| crystal | symmetry | system | experiment | method | result |
|---|---|---|---|---|---|
| Y5Se3 | Pnma | - | - | r2SCAN, harmonic | band-edge frequency ratio f_upper/f_lower of the first phononic bandgap calculated with r2SCAN (1 if no gap exists) 1.06; E_ZPE (r2SCAN) 23.6 meV atom⁻¹; vibrational entropy S_vib at 298 K (r2SCAN) 318.4 J/(mol K) |
| La2 Ni1 P1 | #63 | - | - | r2SCAN, harmonic, at constant volume | harmonic heat capacity CV at 298 K (r2SCAN) 95.6 J/(mol K) |
| Al2 Co3 Ga2 | #166 | (0001) surface plane, 12.8 Å slab | - | PBEsol+DMFT | electronic specific heat coefficient 19.495 mJ/(mol K²) |
| melonite (NiTe2) | - | - | Sommerfeld coefficient 4.59 mJ/(mol K²) (from the low-temperature heat capacity, on a single crystal) | PBEsol+DMFT | electronic specific heat coefficient 4.314 mJ/(mol K²) |
| Sb4 Sn3 Sr1 | #62 | - | - | r2SCAN+rVV10 | E above hull 0.0 meV atom⁻¹; E_coh per atom 3.28 eV/atom; DOS at the Fermi level 0.02 per eV per atom; band-structure Sommerfeld coefficient γ_band 0.40 mJ/(mol K²); calculated density 6.02 g/cc; ΔEf with SOC -0.341 eV/atom |
| Ga1 In1 S2 | #31 | - | - | DFT-PBEsol | frequency of the lowest Γ-point optical mode (negative values denote imaginary frequencies) 52.02 cm-1; average high-frequency dielectric constant 10.10; αV/3 (300 K) 5.643 ppm/°C; average Grüneisen parameter at 300 K 0.260; Cp(300 K) 91.88 J/(mol K); entropy (298.15 K) 129.88 J/(mol K) |
| ZrTiCu | Cm | - | - | PBEsol+DMFT | electronic specific heat coefficient 4.188 mJ/(mol K²) |
| CuHfN2 | I41/amd | - | - | PBEsol+DMFT | electronic specific heat coefficient 3.380 mJ/(mol K²) |